BaF8Sr2V (space group #10); r2SCAN+U; average vanadium spin moment with its induced spin polarisation included 3 μ_B
LiMnF4 (space group C2/m); r2SCAN+U; ρ_calc 3.54 g/cm³; ΔE vs. competing phases 6 meV per atom
Pd5TaZn (space group #123); DFT-r2SCAN; real part of the relative permittivity at 633 nm 25; Im(ε) at 633 nm 35
MnFeSn (space group Pnma); SevenNet-l3i5 (machine-learned potential); minimum optical phonon frequency ω_min at the Γ point (imaginary modes negative) 68.94 cm⁻¹
Ba2CaCu2HgO6(1 0 1) (space group #123), CuO termination above Ba; DFT-r2SCAN; surface formation energy 0.83 J/m^2
PbTaY (space group #129); DFT-PBEsol; minimum optical phonon frequency ω_min at the Γ point (imaginary modes negative) 60.79 cm⁻¹
Pb7Bi4Se13 (space group C2/m); LAK; calculated smallest direct band-gap energy E_g,dir 1.26 eV; vs lab value: band gap 0.29 eV (monoclinic)
FSSm (space group #129); r2SCAN + spin-orbit coupling; undoped thermopower at 900 K with ∇T along a -397 μV K⁻¹; thermopower S (undoped, c direction, 900 K) -622 μV K⁻¹
Pt2S8SnZr (space group #156), neutral sulfur vacancy (V_S) (site 5 of 8), 36-atom cell; r2SCAN+rVV10; calculated occupied-unoccupied gap 0.167 eV
In2Ni2Sr (space group #12); DFT-HSE06; mean density of states in a window of roughly ±0.2 eV centred on E_F 0.419 states/eV per atom; Hill shear modulus 26.76 GPa; modulus of elasticity (Hill average) 69.59 GPa; Poisson's ratio from the Hill-averaged bulk and shear moduli 0.300; longitudinal sound speed in the polycrystalline material 3.731 km s⁻¹; transverse sound velocity v_t of the polycrystalline aggregate 1.994 km s⁻¹
Ir3Mn (space group #194); DFT-PBEsol (remark: not the ground state); mean density of states in a window of roughly ±0.4 eV centred on E_F 1.034 states/eV per atom; spin polarisation of the electronic states near the Fermi level 40.87 %; largest local magnetic moment (spin contribution) 1.947 μ_B
I6InK2Y (space group #146); DFT-HSE06; calculated lowest direct band-gap energy E_dir 3.560 eV; hole effective mass m_h* harmonically averaged over directions 1.172 m_0
La2InAl2 (space group P4/mbm); DFT-r2SCAN; formation enthalpy -0.51 eV per atom
fcc Co; MEAM (force field); cell volume per atom 11.1 Å^3/atom; vs lab value: volume 11.13 Å³/atom (diffraction)
Sc4FeRh3 (space group I4/mmm), (100) surface, 11.2 Å film; DFT-PBEsol; mean density of states in a window of roughly ±0.2 eV centred on E_F 0.779 states/eV per atom; spin polarisation of the electronic states near the Fermi level -16.29 %; largest local magnetic moment (spin contribution) 2.194 μ_B
RhTe2Zr (space group #14); r2SCAN+rVV10; unscreened plasma frequency 1.73 eV; root-mean-square Fermi velocity 2.07 ×10⁵ m/s; resistivity–mean free path product (ρλ) 36.3 ×10⁻¹⁶ Ω m²; plasma frequency along the direction where it is lowest 1.29 eV; plasma frequency along the direction where it is highest 1.97 eV; product of resistivity and electron mean free path along the most favourable axis 28.8 ×10⁻¹⁶ Ω m²
Ba5O4 (space group #87); r2SCAN+rVV10; barium 5p occupation number per atom 5.8; Ba 5p-band center vs. E_F (occupied states) -13.95 eV; oxygen 2p occupation number per atom 5.3; O 2p-band center vs. E_F (occupied states) -3.81 eV
GeLa6Sb2Se3 (space group #12); r2SCAN+rVV10; density of states at the Fermi level 0.35 per eV per atom
junction between K0.5Ag0.5TaO3 and potassium niobate on SrTiO3(001); a dielectric-dependent hybrid + spin-orbit coupling; band offset VBM(K0.5Ag0.5TaO3) − VBM(KNbO3) 0.282 eV; calculated bandgap of K0.5Ag0.5TaO3 3.496 eV; calculated bandgap of KNbO3 2.983 eV
Ga2La2Si (space group #63); DFT-r2SCAN; shear elastic modulus 45.5 GPa; tensile modulus 112 GPa; Poisson's ratio ν 0.24; ρ_calc 6.00 g/cm³; modulus of hydrostatic compression 71.0 GPa; Ranganathan–Ostoja-Starzewski anisotropy index 0.53
Ca4CdSe6Sr (space group #12), -2.4% biaxial strain in the (010) plane; DFT-HSE06; calculated bandgap 2.93 eV
AlMg2N4Ta (space group #31), at 600 K; DFT-r2SCAN; lattice thermal conductivity 20 W/m-K; isotopically pure κ_ph 21 W/m-K; lattice thermal conductivity including grain-boundary scattering (100 nm grains) 9.5 W/m-K; lattice thermal diffusivity 6.8 mm²/s; volumetric specific heat at constant volume 3.01 MJ/(m³ K); mode-heat-capacity-weighted average anharmonic linewidth as a percentage of frequency 1.1
C18H24CuN6O10 (space group #2); r2SCAN+rVV10; avg. Bader charge (N) -1.00 e; avg. Bader charge (H) 0.38 e; avg. Bader charge (Cu) 1.25 e; avg. Bader charge (C) 0.45 e; avg. Bader charge (O) -1.25 e
wurtzstannite CdCu2GeS4, copper vacancy (V_Cu), in the growth that favours it most; r2SCAN with HSE06 band edges; formation energy at the VBM for charge state 0 0.89 eV; formation energy at the VBM for charge state -1 0.98 eV
Ta3Ru4Zn (space group Pmmm); DFT-r2SCAN; μ_0M 0.014 T; spin polarization of the density of states at the Fermi level 7 %
NaAg3HfTe4 (space group P-43m); PET-MAD-S 1.6 (machine-learned potential); longitudinal sound speed in the polycrystalline material 2.603 km s⁻¹; transverse sound velocity v_t of the polycrystalline aggregate 1.147 km s⁻¹; Debye temperature from elastic constants 120.7 K
CsRbHCl (space group R3m); DFT-HSE06; calculated bandgap 4.23 eV
AgH3C5O3S (space group #2), at 300 K; DFT-r2SCAN; median group velocity v_g of the heat carriers 1.7 km s⁻¹; median lifetime of the phonons responsible for heat conduction 8.3 ps
O8Sn3Zr (space group #47); DFT-r2SCAN; orientationally averaged coefficient of linear thermal expansion α_L at room temperature from fully quasiharmonic r²SCAN calculations 3.4 ×10⁻⁶ K⁻¹; fraction of the positive contribution to thermal expansion canceled by modes with negative Grüneisen parameters at room temperature (r2SCAN) 16 %; lattice heat conductivity over linear thermal expansivity (λ_lat/α) at room temperature with the r2SCAN functional 9.43 MW/m
tungsten disilicide (001) on a silver molybdate (110) substrate; r2SCAN+rVV10 with HSE06 band edges (remark: this method failed a lab check: a barrier's change between two metals on one substrate); Schottky barrier Φ_n 1.72 eV; Schottky barrier Φ_p 1.78 eV
BiMnO3 (space group C2/c); optB88-vdW (remark: without LO-TO splitting); maximum zone-center phonon frequency (no LO-TO splitting) 516 cm⁻¹; vs lab value: highest zone-centre phonon 635 cm⁻¹ (monoclinic distorted perovskite, single crystal, 300 K, Raman)
perovskite LaNiO3 (space group #167), +1.2% uniaxial strain along [1-100]; PBEsol+DMFT; largest long-lived d-shell local moment in the paramagnetic state 0.537 μ_B; maximum instantaneous local moment of a d shell 1.343 μ_B; quasi-particle mass in units of the bare band mass 2.596